Formula & Symmetry & System & Functional & Result & expt. \\
\hline
La$_4$Ti$_3$O$_{12}$ & No. 148 & interstitial C (C$_{i}$) & r²SCAN, against HSE06's band edges & donor ionization energy 1.03 eV; min(E$_T$ − E$_V$, E$_C$ − E$_T$) for the deepest defect level 1.52 eV & - \\
Na$_2$AgCuCl$_5$ & No. 36 & - & r²SCAN+U & net magnetic moment μ 0.11 μ_B/atom & - \\
Hg$_2$VO$_3$(AsO$_4$) & No. 8 & - & r2SCAN & mean atomic volume 14.5 Å3/atom & - \\
TiPd$_5$Cu$_2$ & No. 139 & - & r2SCAN & interband ε$_2$ at 0.5 eV 45; interband ε$_2$ at 0.75 eV 61; interband ε$_2$ at 1 eV 69; interband ε$_2$ at 1.25 eV 58; interband ε$_2$ at 1.5 eV 50; interband ε$_2$ at 2 eV 36 & - \\
LaPt$_2$ZnAg & No. 22 & - & r2SCAN & density 11.59 g/cm³; avg. NN distance r$_{NN}$ 2.776 Å; average nearest-neighbor distance around Zn (CN = 8) 2.763 Å; average nearest-neighbor distance around Ag (CN = 8) 2.763 Å & - \\
ordered CaZr$_{0.75}$Ti$_{0.25}$O$_3$ & No. 123 & P = 2 GPa & r2SCAN & conduction-band effective mass 0.75 m₀ & - \\
Ti$_2$RuPd & No. 123 & - & r2SCAN & reflectance at 450 nm 51 %; reflectance at 550 nm 50 %; reflectance at 633 nm 46 %; reflectance at 650 nm 46 % & - \\
Ba2MnAlS5 & Cmc21 & - & r²SCAN+rVV10 & maximum spin moment within an atomic sphere 3.67 Bohr magnetons; average spin splitting within 1 eV below the valence band maximum 0.006 eV; average spin splitting in the lowest 1 eV of unoccupied states 0.001 eV; energy change from the most favourable altermagnetic order to the most favourable competing order 0.7 meV per magnetic atom & - \\
In$_{0.875}$Ga$_{0.125}$As/InAs$_{0.0625}$P$_{0.9375}$ on InP(001) & - & - & HSE06+SOC & CBO (InAs$_{0.0625}$P$_{0.9375}$ relative to In$_{0.875}$Ga$_{0.125}$As) 0.432 eV; VBO (In$_{0.875}$Ga$_{0.125}$As relative to InAs$_{0.0625}$P$_{0.9375}$) 0.508 eV; computed bandgap of In$_{0.875}$Ga$_{0.125}$As 0.369 eV; computed bandgap of InAs$_{0.0625}$P$_{0.9375}$ 1.309 eV & - \\
CaRu$_2$PN & No. 63 & - & r2SCAN & average Bader volume per Ca atom 11.9 Å^3; average Bader volume per Ru atom 15.8 Å^3; average Bader volume per P atom 15.5 Å^3; average Bader volume per N atom 12.4 Å^3 & - \\
C$_{12}$H$_{26}$Cl$_4$N$_2$O$_2$Pt & No. 2 & - & r²SCAN+rVV10 & bulk-to-shear modulus ratio 2.25; longitudinal elastic wave velocity (v$_l$) 2.90 km/s; shear wave velocity 1.53 km/s; Debye velocity 1.71 km/s; Θ$_D$ 235 K; amorphous limit of the lattice thermal conductivity 0.71 W m⁻¹ K⁻¹ & - \\
YCu$_4$In (100) & No. 216 & outermost layer half a layer of Y, subsurface 2 Cu & r2SCAN & directionally averaged tensile surface stress 1.4 N/m & - \\
CaAuGa & No. 62 & [001]–[100] shear strain: +5.4% & HSE06 & density of states within about 0.4 eV of the Fermi energy 0.363 states/eV per atom & - \\
CoSn$_2$ (cobalt distannide) & No. 140 & - & r2SCAN & mean atomic volume 18.1 Å3/atom & volume = 18.42 Å³/atom (diffraction) \\
KEu$_2$TaO$_6$ & No. 12 & - & r2SCAN & absolute local spin moment on Eu including SOC 5.94 Bohr magnetons; total spin moment (SOC included) 11.95 μB per formula unit & - \\
TlSn2Br5 & I4/mcm & - & r²SCAN+rVV10 & mean atomic volume 30.6 Å3/atom & - \\